First-principles data

compound, symmetry, system, lab value, method, remark, result
PbNbVO6, P3, -, -, r²SCAN, -, hole mass (in the ab plane) 1.2 m_e; hole mass (along c) 1.0 m_e
rock-salt PbPo, -, "(100) facet, atoms: as cut", -, r2SCAN+rVV10, -, surface semilocal ionisation energy 4.45 eV; surface semilocal electron affinity 4.01 eV
BaThCuZnSi2, P21/m, -, -, r²SCAN, -, mean energy of a set of vacancies 1.77 eV
wurtzite-stannite Cu2CdGeS4, -, -, -, r²SCAN, -, "electrons per atom (filled shells, Ge 4p) 2.2; electrons per atom (filled shells, S 3p) 4.8; band centre from the valence band top (filled shells, S 3p) -4.11 eV"
Ba3ZnNb2O9, P-3m1, -, -, r²SCAN, -, bulk modulus 148 GPa
Bi2OS2, P4/nmm, -, -, r2SCAN with spin–orbit coupling, "The undoped crystal's own electrons and holes change the coefficient by 10 μV/K or more up to 10¹⁸ per cm³ at 600 K and up to 10¹⁹ at 900 K, and the second set's often at heavier doping and lower temperature too. Those values, of which some even have their sign reversed, hang on the gap, and on giving electrons and holes the same relaxation time. r2SCAN usually makes a gap too narrow. HSE06 gives these bands a gap of 0.64 eV", undoped Seebeck coefficient with scattering by density of states (300 K) -199 μV/K; undoped Seebeck coefficient with scattering by density of states (600 K) -102 μV/K; undoped Seebeck coefficient with scattering by density of states (900 K) -79 μV/K
ordered Ga0.8Al0.2As0.6Sb0.4, R3m, -, -, r²SCAN, -, lowest optical phonon at the zone centre (negative if imaginary) 39.31 cm⁻¹
Cs2Ag2ZrS4, P42/mcm, -, -, r2SCAN+rVV10, -, hole mass (in the ab plane) 0.61 m_e; hole mass (along c) 3.3 m_e
GaNbO4, Pnc2, -, -, r²SCAN, signs depend on the cell's orientation, ions' part of the Pockels coefficient (r33) 4.60 pm/V; ions' part of the Pockels coefficient (r42) 3.03 pm/V; ions' part of the Pockels coefficient (r51) 2.74 pm/V; ions' part of the Pockels coefficient (r23) 1.91 pm/V; ions' part of the Pockels coefficient (r13) 1.80 pm/V
Y2AuZn2, C2/m, -, -, r²SCAN, -, mean Bader charge (Y) 1.62 e; mean Bader charge (Au) -1.64 e; mean Bader charge (Zn) -0.80 e
Mg2InVN4, Pmn21, -, -, r²SCAN, without LO-TO splitting, highest zone-center phonon 816 cm⁻¹
NiAgF4, C2/m, lattice parameters set to PdAgF4 values, -, PBEsol+SOC, -, magnetic moment 0.2 μB per atom
NbSe3, P21/m, -, volume 21.39 Å³/atom (diffraction), r2SCAN+rVV10, -, volume 22 Å³ per atom
ordered Sb2Se1.5S1.5, Pmc21, mobile holes (h⁺), -, HSE06 with spin–orbit coupling, -, Seebeck coefficient at 900 K (doping 1e+18 per cm³) 719 μV/K; Seebeck coefficient at 900 K (doping 1e+19 per cm³) 528 μV/K; Seebeck coefficient at 900 K (doping 1e+20 per cm³) 331 μV/K; Seebeck coefficient at 900 K (doping 1e+21 per cm³) 146 μV/K
Zr5Pb3As, P63/mcm, "V_Pb⁰ center, 36 atoms per supercell", -, r²SCAN, -, density of states within about 0.4 eV of the Fermi level 0.600 states/eV per atom
zinc-blende SiGe, F-43m, -1% uniaxial strain along [001], -, r²SCAN, -, "hole mass (harmonic mean over directions) 0.172 m_e; energy relative to the unstrained cell 0.856 meV/atom; uniaxial stress, positive in tension -1.212 GPa"